Within r2SCAN, Cr₂Ir₃B₅ in Imm2 is found to have a compression modulus of 266 GPa.

Experiment gives Bi4Ti3O12 (Fmmm) a volume of 12.97 Å³/atom (diffraction). BIT in Cc was studied in r2SCAN, where its atomic volume equals 13 Å3/atom.

Cu5Al3F24 in C2/m was studied in r2SCAN+U (remark: the magnetic order is undecided), where its maximum on-site magnetic moment equals 1.24 μ_B, its μ0M equals 0.05 T and its FM stabilisation energy against the most favourable competing order equals -49 meV per magnetic atom.

Zr₆SiP₂ in P-62m was studied in PBEsol, where its second-order elastic constant C33 equals 227.6 GPa, its second-order elastic constant C44 equals 90.66 GPa, its Poisson's ratio (Hill) equals 0.271, its polycrystalline P-wave velocity equals 6.269 km s⁻¹, its polycrystalline transverse sound velocity equals 3.516 km s⁻¹ and its θD^el equals 440.5 K.

Within r2SCAN, TiMnCo₂Pt₂Al₂ in P-4m2 is found to have a shortest Pt–Al distance of 2.59 angstrom, a shortest Ti–Pt distance of 2.59 angstrom, a shortest Co–Al distance of 2.60 angstrom and a shortest Mn–Co distance of 2.60 angstrom.

Within r2SCAN, GdAl₂ in Fd-3m is found to have an average Bader volume per Gd atom of 19.6 Å³ and an average Bader volume per Al atom of 20.9 Å³.

Within r2SCAN, Sc₂Mo₃Si₄ in P2₁/c is found to have a calculated Eg of 0.0 eV.

MgHgTe₂ in I-42d was studied in HSE06, where its lowest Γ-point phonon frequency excluding acoustic modes (imaginary reported as negative) equals 29.30 cm⁻¹.

Within r2SCAN, Ta₂NbSb in Ama2 is found to have a shortest Ta–Nb distance of 2.63 angstrom, a shortest Ta–Ta bond length of 2.64 angstrom and a shortest Nb–Sb distance of 2.94 angstrom.

Within r2SCAN with HSE06's shift, a-Ge₃₂Te₄₀Se₂₈ (at.%) (remark: a learned potential made the glass) is found to have a refractive index (1550 nm) of 3.565.

Ag₂HgSnTeSe₃ in P1 was studied in r2SCAN+rVV10, where its calculated Eg equals 0.3 eV.

Within r2SCAN with HSE06 band edges, an O substitutional on P in yttrium pentaphosphide in P2₁/m (Wyckoff position 4f (0.29, 0.53, 0.4), growth conditions most favorable for the defect) is found to have an E_form (EF at midgap) of 2.33 eV.